At the r2SCAN + SOC level, free carriers (electrons) in CsBePO₄ (cesium beryllium phosphate) [Pnma] shows a 600 K Seebeck coefficient when doped to 1e+18 carriers per cubic centimeter of -494 μV K⁻¹, a 600 K Seebeck coefficient when doped to 1e+19 carriers per cubic centimeter of -298 μV K⁻¹ and a 600 K Seebeck coefficient when doped to 1e+20 carriers per cubic centimeter of -125 μV K⁻¹.
At the r²SCAN level, PtSi (platinum silicide) [R-3m] shows a single-crystal elastic constant C11 of 222 GPa, a single-crystal elastic constant C12 of 172 GPa, a single-crystal elastic constant C13 of 130 GPa, a single-crystal elastic constant C33 of 243 GPa, a single-crystal elastic constant C44 of 69.2 GPa and a single-crystal elastic constant C14 of -32.8 GPa.
At the PET-MAD-S 1.6 (machine-learned potential) level, LiSr2CuBi2 [P-6m2] shows a C44 of 24.90 GPa, a Poisson's ratio (Hill) of 0.203, a polycrystalline longitudinal elastic wave velocity v_l of 3.311 km s⁻¹, an isotropic aggregate V_S of 2.021 km s⁻¹ and an elastic Debye temperature θ_D of 217.1 K.
According to r²SCAN, intermetallic YGaSn [P3m1] has a zz component of the Y electric-field-gradient tensor in its principal axis system of 2.76 ×10²¹ V/m², a η_Q(Y) of 0.00, a zz component of the Ga electric-field-gradient tensor in its principal axis system of 1.66 ×10²¹ V/m², a η_Q(Ga) of 0.00, a magnitude of the Ga quadrupole coupling constant of 6.87 MHz and a highest pure quadrupole resonance frequency of gallium of 3.44 MHz.
According to r2SCAN shifted to the HSE06 gap, La₂Ce₂O₅Se₂ [I4/mmm] has a calculated absorption onset energy minus bandgap of 0.16 eV and a theoretical maximum power conversion efficiency of a 0.5 μm thick solar cell from direct absorption of 24.2 %.
According to r2SCAN+D4, P₂Te₃O₁₄ [R-3m] has a crystallographic density D_x of 4.31 g cm⁻³ and a formation energy with respect to competing phases of 47 meV/atom.
According to HSE, Ag vacancy in AgCu2PS4 [Pmn21] has an acceptor ionization energy (0/-) of 0.11 eV and an E_c − ε(0/-) of 2.31 eV.
At the r²SCAN level, intermetallic ZrFe₅ [P6/mmm] shows an interband ε_2 at 0.5 eV of 40, an interband ε_2 at 0.75 eV of 47, an interband ε_2 at 1 eV of 38, an interband ε_2 at 1.25 eV of 33, an interband ε_2 at 1.5 eV of 35 and an interband ε_2 at 2 eV of 23.
According to HSE06 + SOC, free carriers (electrons) in ordered Mg₀.₇₅Cd₀.₂₅S [P-43m] has a 300 K Seebeck coefficient when doped to 1e+18 carriers per cubic centimeter of -317 μV K⁻¹, a 300 K Seebeck coefficient when doped to 1e+19 carriers per cubic centimeter of -138 μV K⁻¹ and a 300 K Seebeck coefficient when doped to 1e+20 carriers per cubic centimeter of -37 μV K⁻¹.
At the GGA-PBEsol level, the neutral Co_Ti defect in intermetallic Ti₂RhCo₅ [I4/mmm] (32-atom cell, chemical potentials of the pure elements) (remark: doubtful: the cells may be in different spin or electronic states, so their differences needn't come from the stated change) shows a formation energy of 2.00 eV.
According to r2SCAN+rVV10, rubidium uranium neptunium sulfide (Rb₃UNp₃S₈) [R-3m] has a zz component of the Rb electric-field-gradient tensor in its principal axis system of -5.37 ×10²¹ V/m², a η_Q(Rb) of 0.39, a magnitude of the Rb quadrupole coupling constant of 17.3 MHz and a highest pure quadrupole resonance frequency of rubidium of 8.89 MHz.
At the r²SCAN level, TaNb2Ga2 [P4/mbm] shows an average Bader charge of Ta of 0.46 e, an average Bader charge of Nb of 0.76 e and an average Bader charge of Ga of -0.99 e.
At the HSE level, gallium aluminum nitride (GaAl₂N₃) [I-4m2] (+1.6% [100] uniaxial strain) shows a calculated band gap of 4.48 eV. As measured, GaAl2N3 (alloy, P63mc) has a band gap of 4.87 eV (film, optical transmittance and reflectance).
According to PET-MAD-S 1.6 (machine-learned potential), MgCd4ZnTe6 [P3m1] has a C44 of 9.17 GPa, a Poisson's ratio (Hill) of 0.364, a polycrystalline longitudinal elastic wave velocity v_l of 3.164 km s⁻¹, an isotropic aggregate V_S of 1.463 km s⁻¹ and an elastic Debye temperature θ_D of 151.7 K.
According to r²SCAN, the 121Sb Mössbauer parameters of gadolinium palladium antimonide (Gd₃Pd₆Sb₅) [Pmmn] has an average isomer shift relative to InSb of 1.41 mm/s.
At the r2SCAN, harmonic level, hafnium tantalum carbide (HfTa₂C₂) [Immm] shows a highest phonon frequency calculated with r2SCAN of 713 cm⁻¹, a r2SCAN minimum phonon frequency ω_min over cell-doubling modes (< 0 if imaginary) of 46 cm⁻¹, an upper bound over lower bound of the lowest forbidden phonon frequency range (DFT-r2SCAN, 1 if there is none) of 2.67 and a volumetric lattice heat capacity C_V/V at 298 K from r2SCAN harmonic phonons of 2.32 MJ/(m³·K).
According to r²SCAN, lanthanum scandium oxide (La₃ScO₆) [Ia-3] has a crystallographic density D_x of 5.57 g cm⁻³ and a cohesive energy of the solid of 6.93 eV per atom.
At the GGA-PBEsol level, strontium calcium lead sulfide (Sr₂CaPbS₄) [P2/m] shows a Voigt–Reuss–Hill shear modulus of 33.96 GPa, a VRH-averaged elastic modulus E of 84.96 GPa and a Poisson's ratio (Hill) of 0.251.
At the r2SCAN+rVV10 level, K₄MgSi₂Se₂ [P-42m] shows a magnetic moment per atom of 0.00 Bohr magnetons per atom.
According to r²SCAN, sodium tungsten oxide (Na₄WO₅) [P-1] has a gravimetric heat capacity at constant volume (298 K) of 0.558 J/g·K.
According to HSE06 + SOC, holes in Sb3O4Cl [P2/c] has a 900 K Seebeck coefficient when doped to 1e+18 carriers per cubic centimeter of 788 μV K⁻¹, a 900 K Seebeck coefficient when doped to 1e+19 carriers per cubic centimeter of 590 μV K⁻¹, a 900 K Seebeck coefficient when doped to 1e+20 carriers per cubic centimeter of 392 μV K⁻¹ and a 900 K Seebeck coefficient when doped to 1e+21 carriers per cubic centimeter of 192 μV K⁻¹.
According to r2SCAN+U, MnGa₂O₄ (manganese gallate) [I-4] has an average Mn vibrational frequency ω_av of 191 cm⁻¹, an average Ga vibrational frequency ω_av of 249 cm⁻¹ and an average O vibrational frequency ω_av of 466 cm⁻¹.
At the r²SCAN level, YbPtO3 [Cmcm] shows a ρλ product along the least favorable axis of 273 ×10⁻¹⁶ Ω m².
According to r²SCAN, intermetallic Sr₂PdAgAl₄ [Amm2] has a reflectance at 450 nm of 48 %, a reflectance at 550 nm of 43 %, a reflectance at 633 nm of 48 % and a reflectance at 650 nm of 50 %.
At the r²SCAN level, palladium nickel platinum germanide (Pd₂NiPtGe₂) [P-4m2] (at the lattice parameters of Pd₂CoNiGe₂) shows a nearest-neighbor distance averaged over all atoms of 2.376 Å and an average Pt-site bond length (8 nearest neighbors) of 2.479 Å.
At the r2SCAN+rVV10 level, intermetallic Ba₈Pd₃Cu [R-3m] shows a nearest-neighbour bond length d(Ba–Pd) of 3.14 Å and a nearest-neighbour bond length d(Ba–Cu) of 3.21 Å.
According to r2SCAN+rVV10, C₁₅H₁₀F₃N₅O₂ [P-1] has an average volume of carbon atoms by Bader partitioning of 9.5 Å^3, an average volume of hydrogen atoms by Bader partitioning of 5.6 Å^3, an average volume of oxygen atoms by Bader partitioning of 16.2 Å^3, an average volume of nitrogen atoms by Bader partitioning of 12.7 Å^3 and an average volume of fluorine atoms by Bader partitioning of 14.9 Å^3.
According to r²SCAN, titanium sulfide (Ti₅S₈) [C2/m] has a single-crystal elastic constant C11 of 123 GPa, a single-crystal elastic constant C12 of 43.0 GPa, a single-crystal elastic constant C13 of 40.9 GPa, a single-crystal elastic constant C22 of 150 GPa, a single-crystal elastic constant C23 of 32.5 GPa and a single-crystal elastic constant C33 of 157 GPa.
At the r²SCAN level, intermetallic Zr₃Fe [C2/m] shows a shear modulus G of 35.1 GPa, a Young's modulus (Y) of 94.1 GPa, a Poisson's ratio of 0.34, a crystallographic density D_x of 6.77 g cm⁻³, a bulk modulus of elasticity of 99.0 GPa and a Ranganathan–Ostoja-Starzewski anisotropy index of 0.21.
According to r2SCAN+rVV10, CuC₃H₆S₃I [P-1] has a Pugh's ductility index (B/G) of 2.21, a longitudinal speed of sound of 2.93 km s⁻¹, a transverse acoustic velocity of 1.56 km s⁻¹, a v_m of 1.74 km s⁻¹, a θ_D of 212 K and a κ_L,min of 0.56 W m-1 K-1.
At the r²SCAN level, magnesium molybdenum rhenium oxide (Mg₅Mo₄Re₂O₂₄) [P-1] shows a mean atomic volume of 19.2 Å^3/atom.
According to r²SCAN, ordered SrNi₂Ge₀.₅Si₀.₅ [P-3m1] has an average volume of strontium atoms by Bader partitioning of 20.1 Å^3, an average volume of nickel atoms by Bader partitioning of 16.9 Å^3, an average volume of germanium atoms by Bader partitioning of 21.2 Å^3 and an average volume of silicon atoms by Bader partitioning of 20.2 Å^3.